{"compound": "InGa2P2As", "space_group": "I-4m2, no. 119", "system": "+1.2% biaxial strain in the (001) plane", "method": "DFT-r2SCAN", "cell length a [Å]": 4.052, "c lattice constant [Å]": 16.89, "density [g/cm^3]": 4.683, "average nearest-neighbour interatomic distance [Å]": 2.436, "minimum distance from As to its nearest neighbors [Å]": 2.463, "distance from As to its farthest first-shell neighbor [Å]": 2.463}
{"compound": "stannite Cu2HgSiTe4", "space_group": "I-42m", "system": "Ni substituting for Cu, 1 in 10", "method": "DFT-r2SCAN", "cell length a [Å]": 6.138, "c lattice constant [Å]": 11.83, "mean dopant–neighbour distance over the 4 closest atoms [Å]": 2.478, "atomic volume change ΔΩ/Ω0 [%]": -0.518}
{"compound": "Cd4HgZnTe6", "space_group": "P3m1", "system": "+1% uniaxial strain along [0001]", "method": "DFT-HSE06", "cell length a [Å]": 4.571, "c lattice constant [Å]": 22.84, "density [g/cm^3]": 5.950, "average nearest-neighbour interatomic distance [Å]": 2.799, "minimum distance from Te to its nearest neighbors [Å]": 2.684, "distance from Te to its farthest first-shell neighbor [Å]": 2.857}
{"compound": "Mg2Cd2Se3Te", "space_group": "C2", "method": "DFT-r2SCAN", "cell length a [Å]": 13.73, "b-axis length [Å]": 6.152, "c lattice constant [Å]": 6.151, "density [g/cm^3]": 4.552, "average nearest-neighbour interatomic distance [Å]": 2.620, "β (conventional cell) [°]": 116.4}
{"compound": "AlInSe2", "space_group": "Cm, no. 8", "method": "DFT-r2SCAN", "cell length a [Å]": 6.482, "b-axis length [Å]": 3.743, "c lattice constant [Å]": 7.996, "density [g/cm^3]": 5.330, "average nearest-neighbour interatomic distance [Å]": 2.740, "β (conventional cell) [°]": 105.7}
{"compound": "NbCuNi6", "space_group": "Cmmm, no. 65", "method": "DFT-r2SCAN", "cell length a [Å]": 5.099, "b-axis length [Å]": 7.003, "c lattice constant [Å]": 5.103, "density [g/cm^3]": 9.269, "average nearest-neighbour interatomic distance [Å]": 2.490, "minimum distance from Nb to its nearest neighbors [Å]": 2.536}
{"compound": "PbPoMnO6", "space_group": "P312", "method": "DFT-r2SCAN", "cell length a [Å]": 5.252, "c lattice constant [Å]": 5.380}
{"compound": "YSc2Pd3", "space_group": "P4/mmm", "method": "DFT-PBEsol", "cell length a [Å]": 3.308, "c lattice constant [Å]": 10.14, "density [g/cm^3]": 7.458, "average nearest-neighbour interatomic distance [Å]": 2.841, "average distance from Y to its 14 nearest neighbors [Å]": 3.165}
{"compound": "Ni2AsSe2", "system": "two-dimensional (2D) nanosheet, two layers, turned 180°, Se over Se", "method": "r2SCAN+D3(BJ)", "cell length a [Å]": 3.563, "average nearest-neighbour interatomic distance [Å]": 2.372, "vertical distance between the top and bottom atoms [Å]": 13.10, "centre-to-centre interlayer spacing [Å]": 8.255}
{"compound": "zinc blende GaSb", "measured": "a = 6.096 Å (300 K)", "method": "DFT-HSE06", "cell length a [Å]": 6.149}
{"compound": "Mn15Si26", "space_group": "I-42d", "measured": "a = 5.525 Å (298 K)", "method": "r2SCAN+rVV10", "cell length a [Å]": 5.441, "c lattice constant [Å]": 64.227}
{"compound": "Ag2HgSnS2Se2", "space_group": "Fmm2, no. 42", "method": "DFT-r2SCAN", "cell length a [Å]": 8.226, "b-axis length [Å]": 8.458, "c lattice constant [Å]": 12.14, "density [g/cm^3]": 5.954, "average nearest-neighbour interatomic distance [Å]": 2.511}
{"compound": "GeSiC2", "space_group": "R3m, no. 160", "system": "at 20 GPa", "method": "DFT-r2SCAN", "cell length a [Å]": 3.060, "c lattice constant [Å]": 15.70, "density [g/cm^3]": 4.880, "average nearest-neighbour interatomic distance [Å]": 1.728, "minimum distance from Si to its nearest neighbors [Å]": 1.871, "distance from Si to its farthest first-shell neighbor [Å]": 1.871}
{"compound": "KCuC2", "space_group": "C2/m, no. 12", "method": "DFT-r2SCAN", "cell length a [Å]": 6.025, "b-axis length [Å]": 6.025, "c lattice constant [Å]": 4.906, "density [g/cm^3]": 2.362, "average nearest-neighbour interatomic distance [Å]": 1.849, "average distance from Cu to its 2 nearest neighbors [Å]": 1.830}
{"compound": "spinel HgIn2S4", "measured": "a = 10.812 Å (spinel)", "method": "RPBE", "cell length a [Å]": 11.179}
{"compound": "RbVCl6", "space_group": "C2/m, no. 12", "method": "DFT-r2SCAN", "cell length a [Å]": 9.873, "b-axis length [Å]": 7.045, "c lattice constant [Å]": 8.140, "density [g/cm^3]": 2.491, "average nearest-neighbour interatomic distance [Å]": 2.410, "β (conventional cell) [°]": 124.7}
{"compound": "Cs2SnP2Se6", "space_group": "P2_1/c, no. 14", "method": "B3LYP", "remark": "it relaxed far from the starting structure", "cell length a [Å]": 10.680, "b-axis length [Å]": 13.699, "c lattice constant [Å]": 11.861, "unit-cell angle β [°]": 94.52}
{"compound": "Co5Pt2Pd", "space_group": "I4/mmm", "method": "DFT-r2SCAN", "cell length a [Å]": 5.340, "c lattice constant [Å]": 7.207}
{"compound": "Nb3WCr8", "space_group": "P3m1, no. 156", "system": "substitutional Zr on the Nb site (Zr(Nb)) (next to 12 Cr, 3 Nb and 1 W), 1 in 9", "method": "DFT-r2SCAN", "cell length a [Å]": 4.866, "c lattice constant [Å]": 7.995, "mean dopant–neighbour distance over the 16 closest atoms [Å]": 2.914, "atomic volume change ΔΩ/Ω0 [%]": 0.681}
{"compound": "chalcopyrite CuGaS2", "space_group": "I-42d", "measured": "a = 5.35 Å (chalcopyrite, 300 K)", "method": "HSE06+D3", "cell length a [Å]": 5.287, "c lattice constant [Å]": 10.409}
{"compound": "zinc-blende CuCl", "space_group": "F-43m", "measured": "a = 5.41 Å (cF8)", "method": "vdW-DF2", "cell length a [Å]": 5.613}
{"compound": "C15 TmPt2", "measured": "a = 7.556 Å (diffraction)", "method": "vdW-DF2", "cell length a [Å]": 7.866}
{"compound": "La2PdSi3", "space_group": "Pmm2", "system": "+1% biaxial strain in the (001) plane", "method": "DFT-r2SCAN", "cell length a [Å]": 4.254, "b-axis length [Å]": 4.396, "c lattice constant [Å]": 7.170, "density [g/cm^3]": 5.801, "average nearest-neighbour interatomic distance [Å]": 2.673, "minimum distance from Pd to its nearest neighbors [Å]": 2.397}
{"compound": "BaMgIn3", "space_group": "I-4m2, no. 119", "system": "at 3 GPa", "method": "DFT-r2SCAN", "cell length a [Å]": 4.726, "c lattice constant [Å]": 12.37, "density [g/cm^3]": 6.085, "average nearest-neighbour interatomic distance [Å]": 3.010, "minimum distance from In to its nearest neighbors [Å]": 2.810, "distance from In to its farthest first-shell neighbor [Å]": 2.903}
{"compound": "TiNi3Si8", "space_group": "C2/m, no. 12", "method": "DFT-r2SCAN", "cell length a [Å]": 6.445, "b-axis length [Å]": 3.727, "c lattice constant [Å]": 13.97}
{"compound": "SiSn", "space_group": "P-3m1, no. 164", "system": "+1% uniaxial strain along [11-20]", "method": "DFT-HSE06", "cell length a [Å]": 4.241, "c lattice constant [Å]": 13.86, "density [g/cm^3]": 4.487, "average nearest-neighbour interatomic distance [Å]": 2.534, "minimum distance from Si to its nearest neighbors [Å]": 2.342, "distance from Si to its farthest first-shell neighbor [Å]": 2.616}
{"compound": "YSc2Au3", "space_group": "P4/mmm", "method": "DFT-r2SCAN", "cell length a [Å]": 3.462, "c lattice constant [Å]": 10.30, "density [g/cm^3]": 10.35, "average nearest-neighbour interatomic distance [Å]": 2.947}
{"compound": "CoRh3Cu4Al8", "space_group": "Imm2, no. 44", "system": "+0.75% biaxial strain in the (001) plane", "method": "DFT-r2SCAN", "cell length a [Å]": 5.090, "b-axis length [Å]": 8.077, "c lattice constant [Å]": 10.17, "density [g/cm^3]": 6.652, "average nearest-neighbour interatomic distance [Å]": 2.521, "minimum distance from Cu to its nearest neighbors [Å]": 2.521}
{"compound": "NaCl-type BaSe", "measured": "a = 6.6 Å", "method": "rev-vdW-DF2", "cell length a [Å]": 6.599}
{"compound": "BaGa2Si2O8", "space_group": "C2/c, no. 15", "method": "PBE+D3", "cell length a [Å]": 13.549, "b-axis length [Å]": 13.306, "c lattice constant [Å]": 8.758, "unit-cell angle β [°]": 100.76}
{"compound": "rock salt YSb", "measured": "a = 6.165 Å (NaCl type)", "method": "vdW-DF2", "cell length a [Å]": 6.359}
{"compound": "B19 TiPd", "space_group": "Pmma, no. 51", "measured": "a = 4.56 Å (powder, X-ray diffraction, on the paper's own axes)", "method": "DFT-r2SCAN", "cell length a [Å]": 4.504, "b-axis length [Å]": 2.840, "c lattice constant [Å]": 4.856}